First-principles data

Compound  Space group  Theory  Result  expt.
hafnium triselenide  P21/m, #11  r2SCAN+rVV10  electron mass within layers 0.27 m_e; electron density of states mass 2.0 m_e; effective density of conduction states at 300 K 7.1e+19 per cm³; distance to the next conduction band 0.18 eV; hole mass 0.71 m_e; hole mass within layers 0.51 m_e  hole mass = 0.27 m_e (along b, nano-ARPES)
NH4CoPO4·H2O  Pnma, #62  r2SCAN+U+rVV10  electron mass within layers 22 m_e; electron density of states mass 24 m_e; effective density of conduction states at 300 K 2.9e+21 per cm³; distance to the next conduction band of its spin 0.00 eV; hole mass 3.1 m_e; hole mass within layers 2.1 m_e  -
Hf2TiS6  C2/m, #12  r2SCAN+rVV10  electron mass within layers 0.67 m_e; electron density of states mass 2.3 m_e; effective density of conduction states at 300 K 8.6e+19 per cm³; distance to the next conduction band 0.43 eV; hole mass 0.72 m_e; hole mass within layers 2.3 m_e  -
In2TeSe2  C2/m, #12  r2SCAN+rVV10  electron mass within layers 0.19 m_e; electron density of states mass 0.26 m_e; effective density of conduction states at 300 K 3.3e+18 per cm³; distance to the next conduction band 0.43 eV; hole mass 0.44 m_e; hole mass within layers 0.30 m_e  -
calcium hypophosphite  C2/c, #15  r2SCAN+rVV10  electron mass within layers 2.1 m_e; electron density of states mass 3.1 m_e; effective density of conduction states at 300 K 1.4e+20 per cm³; distance to the next conduction band 0.14 eV; hole mass 3.2 m_e; hole mass within layers 5.0 m_e  -
C16H14Ag4I5N  Pc, #7  r2SCAN+rVV10  electron mass within layers 5.7 m_e; electron density of states mass 6.0 m_e; effective density of conduction states at 300 K 3.7e+20 per cm³; distance to the next conduction band 0.00 eV; hole mass 2.5 m_e; hole mass within layers 1.7 m_e  -
GaTaBr6  C2/m, #12  r2SCAN+rVV10  electron mass within layers 0.51 m_e; electron density of states mass 1.6 m_e; effective density of conduction states at 300 K 5.1e+19 per cm³; distance to the next conduction band 0.22 eV; hole mass 0.31 m_e; hole mass within layers 0.21 m_e  -
GaHTe  Cm  r2SCAN+rVV10  electron mass within layers 0.28 m_e; electron density of states mass 1.1 m_e; effective density of conduction states at 300 K 2.7e+19 per cm³; distance to the next conduction band 0.77 eV; hole mass 2.0 m_e; hole mass within layers 2.2 m_e  -